DFT results

We ran PBEsol+DMFT on α-Ti and found that its electronic heat capacity coefficient γ is 2.547 mJ/(mol K²). Measurements on Ti (P63/mmc) find a Sommerfeld coefficient of 3.3 mJ/(mol K²) (low temperature).
We ran PBEsol+DMFT on Co2B [I4/mcm] (-1.2% biaxial strain in the (001) plane) and found that its electronic heat capacity coefficient γ is 29.592 mJ/(mol K²). Measurements on unstrained Co2B (I4/mcm) find a Sommerfeld coefficient of 13.401 mJ/(mol K²).
We ran PBEsol+DMFT on LaTaNbPt2 [I-4m2] and found that its electronic heat capacity coefficient γ is 18.505 mJ/(mol K²).
When NbP [Cmcm] is calculated with PBEsol+DMFT, the electronic heat capacity coefficient γ is 2.580 mJ/(mol K²). In experiments on NbP (I41md), the Sommerfeld coefficient is 0.15 mJ/(mol K²) (below 10 K, from the heat capacity, on a single crystal).
When cubic Co1 Mn1 Si1 V1 [F-43m, #216] is calculated with PBEsol+DMFT, the electronic heat capacity coefficient γ is 20.904 mJ/(mol K²).
We ran PBEsol+DMFT on tetragonal Si1 V1 W1 [I4mm, #107] and found that its electronic heat capacity coefficient γ is 6.957 mJ/(mol K²).
We ran PBEsol+DMFT on an atomically thin sheet of monoclinic Pd1 S2 Se4 V2 [C2/m, #12] (1L nanosheet) and found that its electronic heat capacity coefficient γ is 6.444 mJ/(mol K²).
When tetragonal La2 N1 O1 Rh4 Si4 [P4/mmm, #123] is calculated with PBEsol+DMFT, the electronic heat capacity coefficient γ is 9.04 mJ/(mol K²).
When tetragonal Al1 Cu3 S4 [I-42m, #121] is calculated with PBEsol+DMFT, the electronic heat capacity coefficient γ is 15.800 mJ/(mol K²).
When orthorhombic Al2 Ni1 Rh1 [Imm2, #44] is calculated with PBEsol+DMFT, the electronic heat capacity coefficient γ is 5.888 mJ/(mol K²).
We ran PBEsol+DMFT on tetragonal Ag6 Al1 Co1 [P4/mmm, #123] (biaxially strained by +1.5% in the (001) plane) and found that its electronic heat capacity coefficient γ is 39.800 mJ/(mol K²).
When tetragonal Ru2 Si4 Ti1 V1 [P4/mmm, #123] is calculated with PBEsol+DMFT, the electronic heat capacity coefficient γ is 13.408 mJ/(mol K²).
When monoclinic Hf2 S2 Se4 V1 [C2, #5] is calculated with PBEsol+DMFT, the electronic heat capacity coefficient γ is 40.212 mJ/(mol K²).
When Ni3Li3Ga2 [Pmmm] is calculated with PBEsol+DMFT, the electronic heat capacity coefficient γ is 8.360 mJ/(mol K²).
When orthorhombic Nb2 Ta3 W1 [Cmmm, #65] is calculated with PBEsol+DMFT, the electronic heat capacity coefficient γ is 17.340 mJ/(mol K²).
We ran PBEsol+DMFT on rhombohedral Mo3 V2 [R-3m, #166] and found that its electronic heat capacity coefficient γ is 8.730 mJ/(mol K²).
We ran PBEsol+DMFT on orthorhombic Cu1 Rh1 Zr4 [Cmmm, #65] and found that its electronic heat capacity coefficient γ is 7.284 mJ/(mol K²).
We ran PBEsol+DMFT on tetragonal Au1 Ca1 Co1 Ge2 [I-4m2, #119] and found that its electronic heat capacity coefficient γ is 24.965 mJ/(mol K²).
When orthorhombic Cd1 O5 Rh1 Sr2 [Immm, #71] is calculated with PBEsol+DMFT, the electronic heat capacity coefficient γ is 6.399 mJ/(mol K²).
When orthorhombic Ba1 K1 O6 Ru2 [Pmmm, #47] (in the KBaTi2O6 lattice) is calculated with PBEsol+DMFT, the electronic heat capacity coefficient γ is 64.93 mJ/(mol K²).
We ran PBEsol+DMFT on monoclinic ordered CoCu2Al2.5In1.5 [C2, #5] and found that its electronic heat capacity coefficient γ is 5.747 mJ/(mol K²).
We ran PBEsol+DMFT on tetragonal Nb5 Te2 [I4/mmm, #139] and found that its electronic heat capacity coefficient γ is 16.030 mJ/(mol K²).
We ran PBEsol+DMFT on Ti3Mg2 [R-3m] (-0.8% biaxial strain in the (0001) plane) and found that its electronic heat capacity coefficient γ is 37.065 mJ/(mol K²).
We ran PBEsol+DMFT on tetragonal Al3 Co1 Ni2 [P4/mmm, #123] and found that its electronic heat capacity coefficient γ is 6.456 mJ/(mol K²).
We ran PBEsol+DMFT on cubic Co1 In1 Sb1 [F-43m, #216] and found that its electronic heat capacity coefficient γ is 5.772 mJ/(mol K²).
We ran PBEsol+DMFT on monoclinic Al1 Ni5 Pt6(100) surface [C2/m, #12] (film 12.9 angstroms in thickness) and found that its electronic heat capacity coefficient γ is 100.57 mJ/(mol K²).
We ran PBEsol+DMFT on Sr2HfNiO6 [P4/mmm] (P4/mmm order with 33% unlike pairs) and found that its electronic heat capacity coefficient γ is 4.02 mJ/(mol K²).
When Ti3Au [P4/mmm] (-1% biaxial strain in the (001) plane) is calculated with PBEsol+DMFT, the electronic heat capacity coefficient γ is 15.404 mJ/(mol K²).
We ran PBEsol+DMFT on trigonal C2 Hf3 Si2 V1 [P3m1, #156] and found that its electronic heat capacity coefficient γ is 17.320 mJ/(mol K²).
When a (0001)-cut slab of Co (around 10 angstroms thick, outermost cobalt swapped out for rhodium) is calculated with PBEsol+DMFT, the electronic heat capacity coefficient γ is 9.100 mJ/(mol K²).
We ran PBEsol+DMFT on tetragonal Ba1 Ni1 P2 V1 [I-4m2, #119] and found that its electronic heat capacity coefficient γ is 28.615 mJ/(mol K²).
When 2H-NbS2 [P63/mmc] is calculated with PBEsol+DMFT, the electronic heat capacity coefficient γ is 7.686 mJ/(mol K²). In the lab, it shows a Sommerfeld coefficient of 18.39 mJ/(mol K²) (below 10 K, from the heat capacity, on a polycrystal).